orthorhombic HCN (space group Imm2) was studied in r2SCAN meta-GGA, where its theoretical band gap equals 7.07 eV.
Within DFT (PBEsol), Pb3Ca (space group Pm-3m) (fixed LaPb3 cell) (remark: doubtful) is found to have a mean Fermi velocity of 5.288 10⁵ m/s.
Within MACE-MPA-0 (machine-learned potential), TaNbCN (space group Pmm2) (4 + 4 superlattice) is found to have an energy of formation of -0.64 eV/atom.
AsTeI (space group P3m1) was studied in r2SCAN+rVV10 with independent particles and HSE06's gap, where its electronic permittivity by independent particles equals 15.95, its spread of the onset of absorption between polarisations equals 0.00 eV and its absorption coefficient at 589 nm equals 30.71 per μm.
Within r2SCAN+rVV10 with independent particles and HSE06's gap, at long wavelengths, SbO2 (space group Pnna) is found to have a long-wave birefringence by independent particles of 0.102 and a long-wave refractive index by independent particles of 2.14. Measurements on SbO2 (phase not stated) find a refractive index of 2 (at 589 nm, 298 K).
Bi3LaO4S2 (space group C2/m) was studied in HSE06 hybrid DFT, where its theoretical least direct gap equals 2.40 eV.
Within r2SCAN, for the best-conducting or the mean polarisation, WTaAs4 (space group Cm) (wavelength: 633, thickness: 10) is found to have an energy of the lowest plasmon for the best-conducting or the mean polarisation of 22.23 eV.
Within PBE+U, MnF3 (space group C2/c) is found to have a largest atomic moment of 3.32 μB, a magnetisation of 0.84 T and a lead of parallel spins over the best other order of 10 meV per magnetic atom. In experiments on it, the ordered moment is 4 μB (monoclinic, for Mn, 4.2 K).
Bi2Ba6AsN (space group Fm-3m) was studied in r2SCAN+rVV10, where its density equals 5.62 g/cm³, its energy above competing phases equals 131 meV/atom and its cohesive energy equals 3.68 eV/atom.
Within r2SCAN meta-GGA, ordered In0.5Ga0.5S (space group Pmn2_1) is found to have a net moment of 0.00 μB/atom.
PdBa2H4 (space group P3m1) was studied in r2SCANh, where its energy of formation equals -0.48 eV/atom.
Within GLLB-SC, Al2YScO6 (space group P-3m1) is found to have a theoretical band gap of 7.07 eV.
Within r2SCAN meta-GGA, YRh6SnB2 (space group Fm-3m) is found to have a density of 9.90 g/cm³, a cohesive energy of 5.85 eV/atom and a states at Fermi level of 0.64 per eV per atom.
monoclinic perovskite MnBiO3 (space group C2/c) was studied in r2SCAN+rVV10, where its largest atomic moment equals 3.78 μB, its magnetisation equals 0.78 T, its size of the spin polarisation at Fermi level equals 100 % and its lead of parallel spins over the best other order equals 52 meV per magnetic atom. Measurements on it find a saturation moment per atom of 0.72 μB (monoclinic distorted perovskite, ceramic, 5 K, magnetometry). Measurements on MnBiO3 (monoclinic perovskite, C2) find an ordered moment of 3.2 μB (for Mn, 20 K, neutron powder diffraction).
β-VAg3O4 was studied in r2SCAN+rVV10, where its mean electron mass equals 0.67 m_e.
MgBa3GeN4 (space group Pnna) was studied in AMSET (r2SCAN's bands fitted to HSE06's, with spin-orbit coupling), where its share of polar phonons in the pure crystal's scattering of electrons at 300 K equals 100 %.